- cubic lutetium lead carbide Lu3PbC in No. 221, in the Sc3PbC lattice: GGA-PBEsol (remark: without LO-TO splitting) highest optical phonon frequency at Γ 556 cm-1
- hexagonal intermetallic NbMoCo6 in No. 187: MACE-MPA-0 (machine-learned potential) (remark: without LO-TO splitting) highest optical phonon frequency at Γ 258 cm-1
- rhombohedral magnesium nickel nitride Mg2Ni3N in No. 166: GGA-PBEsol (remark: without LO-TO splitting) highest optical phonon frequency at Γ 427 cm-1
- rock-salt ZrN in Fm-3m: r²SCAN (remark: without LO-TO splitting) highest optical phonon frequency at Γ 487 cm-1
- trigonal lithium hexachlorozirconate (Li2ZrCl6) in No. 162: r²SCAN+rVV10 (remark: without LO-TO splitting) highest optical phonon frequency at Γ 328 cm-1
- Na2NbWO5N in Pc: r²SCAN+rVV10 (remark: without LO-TO splitting) highest optical phonon frequency at Γ 1083 cm-1
- half-Heusler HfNiSi: PET-OMat-S (machine-learned potential) (remark: without LO-TO splitting) highest optical phonon frequency at Γ 306 cm-1
- B1 potassium fluoride, under an applied pressure of 10 GPa: PET-OMAD-S (machine-learned potential) (remark: without LO-TO splitting) highest optical phonon frequency at Γ 279 cm-1; vs measured: KF (Fm-3m) at ambient pressure: highest zone-centre phonon = 185.8 cm⁻¹
- Ag2Cu2OS in Cmm2: SevenNet-l3i5 (machine-learned potential) (remark: doubtful: it relaxed to a cell whose proportions differ from the given one's by over 8%; without LO-TO splitting) highest optical phonon frequency at Γ 524 cm-1
- monoclinic Ba5O4(O2) in No. 8: r²SCAN (remark: without LO-TO splitting) highest optical phonon frequency at Γ 934 cm-1
- tetragonal Pt2GeSi in No. 123: r²SCAN (remark: without LO-TO splitting) highest optical phonon frequency at Γ 333 cm-1
- wurtzite BP in P63mc, +2% biaxial strain in the (0001) plane: r²SCAN+D3(BJ) (remark: without LO-TO splitting) highest optical phonon frequency at Γ 804 cm-1; vs measured: unstrained BP (zinc blende, F-43m): highest zone-centre phonon = 794 cm⁻¹ (300 K, Raman scattering)
- tetragonal intermetallic MoRuRhAl in No. 99: GGA-PBEsol (remark: without LO-TO splitting) highest optical phonon frequency at Γ 338 cm-1
- orthorhombic rubidium lithium palladium arsenide RbLiPdAs2 in No. 63: r²SCAN (remark: without LO-TO splitting) highest optical phonon frequency at Γ 291 cm-1
- rorisite (CaFCl) in No. 129: GGA-PBEsol (remark: without LO-TO splitting) highest optical phonon frequency at Γ 339 cm-1
- hexagonal ruthenium molybdenum nitride RuMo3N4 in No. 187: MACE-MPA-0 (machine-learned potential) (remark: without LO-TO splitting) highest optical phonon frequency at Γ 588 cm-1
- trigonal Mg2SSe in No. 156: GGA-PBEsol (remark: without LO-TO splitting) highest optical phonon frequency at Γ 331 cm-1
- TiCu in P3m1: GGA-PBEsol (remark: without LO-TO splitting) highest optical phonon frequency at Γ 244 cm-1
- orthorhombic trisodium orthoborate (Na3BO3) in No. 36: r²SCAN (remark: without LO-TO splitting) highest optical phonon frequency at Γ 1265 cm-1
- cubic vanadium molybdenum silicide VMoSi in No. 216: PET-OMat-S (machine-learned potential) (remark: without LO-TO splitting) highest optical phonon frequency at Γ 255 cm-1
- hexagonal tantalum molybdenum nitride Ta2MoN3 in No. 187: PET-OMAD-S (machine-learned potential) (remark: without LO-TO splitting) highest optical phonon frequency at Γ 583 cm-1
- cubic intermetallic AuZn in No. 221, in the CuZn lattice: PET-OMat-S (machine-learned potential) (remark: without LO-TO splitting) highest optical phonon frequency at Γ 232 cm-1
- cubic intermetallic Mo3Ir in No. 223, in the Nb3Ir lattice: r²SCAN (remark: without LO-TO splitting) highest optical phonon frequency at Γ 176 cm-1
- ZrNb2C in P63/mmc: PET-OMat-S (machine-learned potential) (remark: without LO-TO splitting) highest optical phonon frequency at Γ 587 cm-1